| Compound | Symmetry | Case | measured | Functional | Remark | Theoretical band gap [eV] |
|---|---|---|---|---|---|---|
| K3AlF6 | I4/m | - | - | HSE06 | - | 8.70 |
| W5Ge3 | I4/mcm | -3% biaxial strain in the (001) plane | - | r2SCAN | - | 0.00 |
| Ba2ZnSi2O7 | C2/c, #15 | - | - | GW (G₀W₀@r2SCAN) | - | 7.01 |
| potassium tin sulfide KSnS3 | P-1, #2 | -4.5% biaxial strain in the (001) plane | - | HSE06 | - | 2.34 |
| Mg2PN3 | Cmc21 | +1.2% uniaxial strain along [010] | unstrained Mg2PN3 (Cmc21): band gap = 5.3 eV (powder, N K-edge X-ray emission and absorption spectroscopy) | HSE06 | - | 5.06 |
| cesium erbium manganese bromide CsErMnBr6 | P312, #149 | - | - | HSE06 | 4f levels left out | 4.91 |
| ScInPo2 | R-3m, #166 | - | - | HSE06 | - | 0.00 |
| KBS4O14 | Cc, #9 | - | - | HSE06 | - | 7.86 |
| intermetallic MgIrGa | I4mm, #107 | -1% biaxial strain in the (001) plane | - | vdW-DF3-opt2 | - | 0.00 |
| lithium manganese oxide Li2Mn5O10 | P-1, #2 | - | - | HSE06 | - | 1.97 |
| Na2CoTeO6 | Cc | - | - | HSE06 | - | 3.22 |
| AgBSe2 | I-42d, #122 | - | - | r2SCANh | - | 2.69 |
| MnP-type MoAs | - | -1% biaxial strain in the (001) plane | - | HSE06 | - | 0.00 |
| In4CdS3 | P2/c | - | - | r2SCAN | - | 0.00 |
| magnesium zinc oxide Mg2ZnO3 | Immm, #71 | -0.8% uniaxial strain along [001] | - | HSE06 | - | 4.78 |
| Mn2FePd6 | Fmmm | +4.5% shear strain between [100] and [010] | - | PBEsol+DMFT | not the ground state | 0.00 |
| intermetallic Gd5Mg3 | P4/mmm, #123 | - | - | r2SCAN | - | 0.00 |
| HfZrO4 | Cmmm | +1.5% biaxial strain in the (100) plane | - | PBE0 | - | 5.97 |
| Na2GaBO4 | I-4 | - | - | r2SCAN | - | 4.56 |
| indium aluminum antimonide InAl4Sb5 | Imm2, #44 | - | - | r2SCAN+rVV10 | - | 1.28 |
| ScHf2Fe4Si4 | C2/m | - | - | r2SCAN | - | 0.00 |
| potassium thallium indium fluoride KTlInF7 | Immm, #71 | Imm2 order with 100% unlike pairs | - | B1WC | - | 4.31 |
| hafnium vanadium selenide Hf3VSe8 | R-3m, #166 | - | - | HSE06+D3(BJ) | - | 0.00 |
| C14H10N4 | P2_1/c, #14 | - | - | HSE06 | - | 5.12 |
| chromium boride Cr2B | I4/mcm, #140 | - | band gap = 0 eV (tetragonal, metallic, no gap) | optB88-vdW | - | 0.00 |
| Cd2Ge2P3As | C2, #5 | - | - | HSE06 | - | 1.45 |
| scandium vanadium carbide Sc3V11C12 | P-1, #2 | - | - | r2SCAN | - | 0.00 |
| CuNiMnSe3 | P21/m | - | - | HSE06 | - | 0.00 |
| TiCrSn2O8 | Immm | - | - | HSE06 | - | 1.96 |
| Mg2Cd2Te3S | Pm, #6 | - | - | HSE06 | - | 2.25 |
| thallium neptunium tungsten oxide TlNpWO6 | C2/m, #12 | - | - | HSE06 | - | 1.99 |
| wurtzite MgTe | - | - | band gap = 3.49 eV (β, wurtzite, direct) | DD-RSH-CAM with spin-orbit coupling | - | 3.79 |